Crystal & Space group & System & Theory & Remark & Result & measured \\
\hline
KCuMnCl$_6$ & C2 & - & r²SCAN+U+rVV10 & - & principal EFG component V$_{zz}$ at the K site -1.35 ×10²¹ V/m²; η of the EFG at K 0.15; magnitude of e²qQ/h at the K site 1.97 MHz; maximum potassium nuclear quadrupole resonance (NQR) frequency 0.987 MHz; principal EFG component V$_{zz}$ at the Cu site -15.3 ×10²¹ V/m²; η of the EFG at Cu 0.02 & - \\
Rb$_2$Tl$_2$Te$_2$Se & C2/m & - & r²SCAN+rVV10 & - & N(E$_F$) 0.032 per eV per atom & - \\
K$_2$ZnGeO$_4$ & Pca2$_1$ & - & an optimally tuned hybrid with spin-orbit coupling & - & calculated E$_{gap}$ 6.25 eV & - \\
PtInTe$_4$ & C2/m & - & r²SCAN+rVV10 & - & unscreened free-carrier plasma energy ħω_p 3.57 eV; smallest eigenvalue of the unscreened plasma frequency tensor 3.29 eV; lowest bulk plasmon energy 17.16 eV; plasmonic quality factor −ε$_1$/ε$_2$ at 633 nm 0.06; solar absorptance of an opaque sample 42 %; luminous transmittance of a 10 nm thick film 20 % & - \\
Ti$_5$Mo$_4$In & P4/mmm & - & r²SCAN & - & absorption cross section per unit volume of a small sphere in water from 400 to 700 nm 12 μm²/μm³; absorption cross section per unit volume of a small sphere in water from 700 to 1350 nm 4.9 μm²/μm³ & - \\
Ba$_3$Fe$_3$O$_8$ & Amm2 & - & r²SCAN+U & - & volume dependence of the magnetic moment, ∂ln m/∂ln V 0.13; bulk modulus 104 GPa & - \\
non-crystalline AlSiO$_x$N$_y$ (Al:Si = 58:42, O:N = 50:50) & - & - & r²SCAN+rVV10 & a learned potential made the glass & dielectric constant (electronic part) 3.40; static permittivity ε$_s$ 8.74 & - \\
LaBi$_3$Ni$_4$O$_{12}$ & P1 & - & r²SCAN+U & - & formation enthalpy -1.50 eV atom⁻¹ & - \\
CaIrIn6 & P4/mmm & - & r²SCAN & - & ρλ product along the least favorable axis 18.8 ×10⁻¹⁶ Ω m² & - \\
Na2PdC2 & P-3m1 & - & r²SCAN & - & Bader partial charge averaged over Na sites 0.84 e; Bader partial charge averaged over Pd sites -0.31 e; Bader partial charge averaged over C sites -0.68 e & - \\
InPF$_6$ & R$\bar{3}$m & - & r²SCAN & - & shear modulus G 6.4 GPa; Young's modulus E 17.1 GPa; Poisson coefficient 0.34; ρ$_{calc}$ 3.59 g cm⁻³; bulk modulus 17.5 GPa; universal elastic anisotropy (A$_U$) 1.5 & - \\
CrCo$_2$ZnN & P4/mmm & - & r²SCAN & - & principal EFG component V$_{zz}$ at the N site -3.76 ×10²¹ V/m²; η of the EFG at N 0.00; magnitude of e²qQ/h at the N site 1.86 MHz; maximum nitrogen nuclear quadrupole resonance (NQR) frequency 1.39 MHz & - \\
Tb$_2$Pd$_5$Ge$_2$ & P4/mmm & (112) surface plane & r²SCAN & - & surface energy 1.36 J m-2 & - \\
C$_{10}$H$_8$Cl$_2$N$_2$O$_2$ & Cc & - & r²SCAN+rVV10 & - & m*$_{DOS}$ (electrons) 3.1 mₑ; 300 K effective density of conduction-band states N$_C$ 1.4e+20 per cm³; splitting between the lowest and second-lowest conduction bands 0.10 eV; effective mass of a hole (m*$_h$) 19 mₑ; DOS effective mass m*$_{DOS}$ (holes) 13 mₑ; VB effective density of states at 300 K 1.2e+21 per cm³ & - \\
Sm$_2$Co$_3$Ge$_5$ & Ibam & - & r²SCAN & - & total moment (4f moments not included) 0.92 μB per formula unit; non-4f contribution to the magnetisation 0.065 T; percent spin polarization at the Fermi level excluding 4f moments -12 & - \\
La$_3$Au$_2$Sn$_4$ & C2/m & - & r²SCAN & - & elastic stiffness C44 52.6 GPa; elastic stiffness C55 33.6 GPa; elastic stiffness C66 25.8 GPa; elastic stiffness C15 -23.7 GPa; elastic stiffness C25 -3.5 GPa; elastic stiffness C35 -10.3 GPa & - \\
Er2Cu(SO4)2(TeO3)2 & P-1 & at 600 K & r²SCAN & - & 50% thermal conductivity accumulation frequency 47 cm^-1; 90% thermal conductivity accumulation frequency 395 cm^-1 & - \\
non-crystalline Sn$_{0.69}$In$_{0.24}$Al$_{0.07}$O$_{1.845}$ & - & - & r²SCAN+rVV10 & a learned potential made the glass & density d 6.43 g cm⁻³ & - \\
chalcopyrite ZnGeN$_2$ & - & - & HSE06 & - & electronic contribution to the dielectric constant 5.23; refractive index 2.29; birefringence 0.009; reflectance R (hν < E$_g$) 0.153; clamped-ion polarisability 6.32 Å³ per formula unit & ZnGeN2 (alloy, P63mc): refractive index 2.35 (film, at 632.8 nm, rutile prism coupling) \\
Sr2UVO6 & P21/c & - & r²SCAN+U & - & calculated E$_{gap}$ 1.50 eV & - \\
Sr$_3$CaNi$_2$W$_2$O$_{12}$ & P1 & - & r²SCAN+U & - & energy separation to the next valence band of the same spin 0.02 eV & - \\
Ta$_2$O$_5$ & C2/m & - & r²SCAN shifted to the HSE06 gap & - & b-axis refractive index at 589 nm 2.03; n(589 nm) at 4° from the a axis 2.04; refractive index (589 nm, nearly ⊥ ab plane) 2.32 & Ta2O5 (phase not stated): refractive index 2.24 (single crystal, at 514.5 nm) \\
La$_2$Rh$_4$NiPdB$_2$ & I4/mmm & ε_[001] = +1.5%, uniaxial & r²SCAN+rVV10+SOC & - & cell volume per atom 15.2 Å^3/atom & - \\
NaAgCu$_2$O$_4$ & P$\bar{1}$ & - & r²SCAN+U & - & formation enthalpy -0.79 eV atom⁻¹ & - \\
film of cubic InAs(111)A on rhombohedral Bi$_2$Se$_3$(0001) & - & - & r²SCAN+rVV10 & - & work of separation W$_{sep}$ 0.45 J m-2; closest atomic contact across the interface 2.95 angstrom & - \\
GdRhBr$_6$ & C2 & - & r²SCAN+rVV10 & - & net magnetisation M of the isolated layer 7 μB per formula unit; single-layer thickness (outermost atoms, center to center) 3.03 angstrom; interlayer d-spacing of the bulk 6.23 angstrom; closest atomic contact between neighboring layers 3.75 angstrom & - \\
TiCoGe & Pnma & - & r²SCAN & - & cell volume per atom 13.6 Å^3/atom & - \\
Rb$_3$(CO$_3$)F & R$\bar{3}$c & n-type conduction & HSE06 with spin–orbit coupling & - & Seebeck coefficient S at T = 600 K and doping concentration 1e+18 cm⁻³ -498 μV/K; Seebeck coefficient S at T = 600 K and doping concentration 1e+19 cm⁻³ -302 μV/K; Seebeck coefficient S at T = 600 K and doping concentration 1e+20 cm⁻³ -127 μV/K & - \\
SrRhAgGe & P4/nmm & - & r²SCAN & - & principal EFG component V$_{zz}$ at the Sr site -5.30 ×10²¹ V/m²; η of the EFG at Sr 0.00; magnitude of e²qQ/h at the Sr site 39.1 MHz; maximum strontium nuclear quadrupole resonance (NQR) frequency 6.51 MHz; principal EFG component V$_{zz}$ at the Rh site 3.72 ×10²¹ V/m²; η of the EFG at Rh 0.00 & - \\
SrPt$_3$Cu$_2$ & P6/mmm & face: (0 0 1) & PBEsol & - & average surface energy γ$_{avg}$ of the Wulff particle 1.64 J m-2; surface area fraction of the dominant form on the equilibrium crystal shape 24 %; flatness of the crystal's equilibrium form 1; degree of elongation of the equilibrium particle shape 1.1; Wulff crystal sphericity 0.98; formation energy of a 5 nm nanoparticle -0.278 eV atom⁻¹ & - \\
WMo & Cmmm & - & r²SCAN & - & ω$_p$ (E ∥ a) 7.9 eV; plasma frequency along the b axis 8.0 eV; plasma frequency ω$_p$ along c 7.9 eV & - \\
SrRh$_3$Si$_7$ & R$\bar{3}$c & - & r²SCAN & - & average atomic basin volume of strontium from Bader analysis 15.2 Å^3; average atomic basin volume of rhodium from Bader analysis 18.8 Å^3; average atomic basin volume of silicon from Bader analysis 14.2 Å^3 & - \\